DFT results

Compound  Symmetry  System  Functional  Remark  Result  experimental value
cubic Th-Cu-In compound ThCuIn  F4̄3m  -  r2SCAN  -  volume-normalized absorption cross section of a small nanosphere in water (400–700 nm) 14 μm²/μm³; volume-normalized absorption cross section of a small nanosphere in water (700–1350 nm) 4.2 μm²/μm³  -
rhombohedral lanthanum zinc nickel oxide (La₂ZnNiO₆)  R3̄  -  r2SCAN+U  -  ratio of bulk modulus to shear modulus 2.83; longitudinal sound velocity vL 5.99 km s⁻¹; transverse sound velocity 2.93 km s⁻¹; average sound velocity 3.29 km s⁻¹; TD 434 K; κL,min 1.3 W/m-K  -
KNbO₃/KₓAg₁₋ₓTaO₃ (x = 0.5) interface, pseudomorphic on KNbO₃(001)  -  -  a dielectric-dependent hybrid + spin-orbit coupling  -  ΔEv (KNbO₃ relative to K₀.₅Ag₀.₅TaO₃) -0.0629 eV; calculated band gap of KNbO₃ 2.89 eV; calculated band gap of K₀.₅Ag₀.₅TaO₃ 3.58 eV  -
tetragonal europium vanadium nickel arsenide (EuVNiAs₂)  I4̄m2  -  r2SCAN  -  lowest optical-branch frequency at the BZ center (negative for an imaginary mode) 76.85 cm⁻¹  -
Li4Pt3Si  R32  -  r2SCAN  -  Pt-5d N(EF) per eV per Pt atom 0.20; Si-3p N(EF) per eV per Si atom 0.56  -
tetragonal Ca-La-Y compound CaLaY  I4mm  -  r2SCAN  -  V/N 38 A^3/atom  -
orthorhombic As2 F12 Mn1 O4 S2  Fdd2  -  r2SCAN+U  -  elastic tensor component C11 24.5 GPa; elastic tensor component C12 13.1 GPa; elastic tensor component C13 9.0 GPa; elastic tensor component C22 27.1 GPa; elastic tensor component C23 8.9 GPa; elastic tensor component C33 9.8 GPa  -
monoclinic yttrium nickel aluminum oxide (Y₂NiAlO₆)  P2₁/c  -  r2SCAN+U shifted to the HSE06 gap  -  refractive index n along [010] at λ = 589 nm 2.24; refractive index n at 21° from [100] (λ = 589 nm) 2.33; principal index of refraction at λ = 589 nm with vibration direction 56° from c 2.47  -
YZrIr2Al  I-4m2  -  HSE06  without LO-TO splitting  highest Γ-point phonon frequency 342 cm⁻¹  -
hexagonal Mn-Fe compound MnFe  P6mm  -  HSE06  doubtful: it includes the strain energy of another functional's geometry  energy relative to the P3̄m1 ordering -1742 meV per atom  -
Ge3F8  P21/c  holes  r2SCAN + spin-orbit coupling  -  thermoelectric power (TEP) at 900 K with doping of 1e+18 per cubic centimetre 786 μV K⁻¹; thermoelectric power (TEP) at 900 K with doping of 1e+19 per cubic centimetre 588 μV K⁻¹; thermoelectric power (TEP) at 900 K with doping of 1e+20 per cubic centimetre 390 μV K⁻¹; thermoelectric power (TEP) at 900 K with doping of 1e+21 per cubic centimetre 196 μV K⁻¹  -
tetragonal As2 Ba1 O1 Sc2  P4/mmm  -  r2SCAN  -  imaginary part of the dielectric constant due to interband transitions at 0.5 eV 1.8; imaginary part of the dielectric constant due to interband transitions at 0.75 eV 2.9; imaginary part of the dielectric constant due to interband transitions at 1 eV 3.7; imaginary part of the dielectric constant due to interband transitions at 1.25 eV 4.0; imaginary part of the dielectric constant due to interband transitions at 1.5 eV 5.2; imaginary part of the dielectric constant due to interband transitions at 2 eV 5.2  -
BaMgPd2  Pmmn  -  r2SCAN  -  imaginary part of the dielectric constant due to interband transitions at 0.5 eV 32; imaginary part of the dielectric constant due to interband transitions at 0.75 eV 33; imaginary part of the dielectric constant due to interband transitions at 1 eV 22; imaginary part of the dielectric constant due to interband transitions at 1.25 eV 18; imaginary part of the dielectric constant due to interband transitions at 1.5 eV 17; imaginary part of the dielectric constant due to interband transitions at 2 eV 10  -
rhombohedral W-Pd-Cu compound WPd₂Cu  R3m  -  r2SCAN  -  reflectivity at 450 nm 59 %; reflectivity at 550 nm 59 %; reflectivity at 633 nm 60 %; reflectivity at 650 nm 61 %  -
tetragonal Tm-Au compound TmAu₂  I4/mmm  -  vdW-DF3-opt2  -  V/N 20 A^3/atom  volume = 19.69 Å³/atom (diffraction)
monoclinic ordered CuInSe₀.₅S₁.₅  C2  -  r2SCAN + spin-orbit coupling  The undoped crystal's own electrons and holes change the coefficient by 10 μV/K or more up to 10¹⁹ per cm³ at 600 K and up to 10²⁰ at 900 K, and the second set's often at heavier doping and lower temperature too. Those values, of which some even have their sign reversed, hang on the gap, and on giving electrons and holes the same relaxation time. r2SCAN usually makes a gap too narrow. HSE06 gives these bands a gap of 1.09 eV  Seebeck coefficient α (undoped, direction of maximum σ, T = 300 K) -320 μV K⁻¹; Seebeck coefficient α (undoped, direction of maximum σ, T = 600 K) -181 μV K⁻¹; Seebeck coefficient α (undoped, direction of maximum σ, T = 900 K) -124 μV K⁻¹; zero-doping Seebeck coefficient at 300 K in the second most conductive principal direction -388 μV K⁻¹; zero-doping Seebeck coefficient at 600 K in the second most conductive principal direction -159 μV K⁻¹; zero-doping Seebeck coefficient at 900 K in the second most conductive principal direction -110 μV K⁻¹  -
tetragonal Zr-Cu-Zn compound Zr₂CuZn  P4/mmm  -  PBEsol  -  bulk modulus 123 GPa  -
rhombohedral potassium manganese chromium oxide (K₃MnCrO₈)  R3m  Ba at the K position, 3a (0, 0, 0.19)  r2SCAN with HSE06 band edges  further charges may be stable; Its formation energy is below zero at every Fermi level, so either the crystal takes up this defect in bulk, or a competing phase that would limit it isn't listed  no-phonon line energy for hole trapping by the defect in charge state 0 0.68 eV; reorganisation energy λ for hole capture by a centre of charge 0 0.58 eV; avg. phonon energy (h⁺ capture at q = 0) 69 meV; lower-bound Huang-Rhys factor for capture of a hole by the defect with charge 0 8.4; classical hole capture barrier from the configuration coordinate diagram (initial charge 0) 0.00 eV  -
cubic Sr-Pd-In compound SrPd₄In  F4̄3m  -  r2SCAN  -  electrical resistivity at 300 K 43 μΩ·cm  -
cubic AlAs(110)/cubic PbSe(100) interface  -  -  r2SCAN+rVV10  -  work of separation per unit area 0.48 J/m2; smallest cross-interface atomic separation 2.42 Å; interfacial dipole 1.14 eV  -
monoclinic B1 Br3 Cl2 Sc4  C2/m  (010) surface, 5.4 Å slab  HSE06  -  DOS within ~0.2 eV of EF 0.350 states/eV per atom  -
rhombohedral radium cerium manganese oxide (Ra₄CeMn₃O₁₂)  R3̄m  -  r2SCAN+U  -  formation energy relative to the convex hull 0.0 meV per atom; calculated density 7.95 g/cm^3  -
monoclinic Ge1 O4 Pd1  C2/m  -  r2SCAN+rVV10  -  hole eff. mass (5° from ab-plane normal) 1.3 m₀; mh at 5° to [100] 3.3 m₀; hole eff. mass (b direction) 4.8 m₀  -
tetragonal Ta-Ni-Al compound Ta₂NiAl  P4mm  -  r2SCAN  -  reflectivity at 450 nm 49 %; reflectivity at 550 nm 54 %; reflectivity at 633 nm 54 %; reflectivity at 650 nm 54 %  -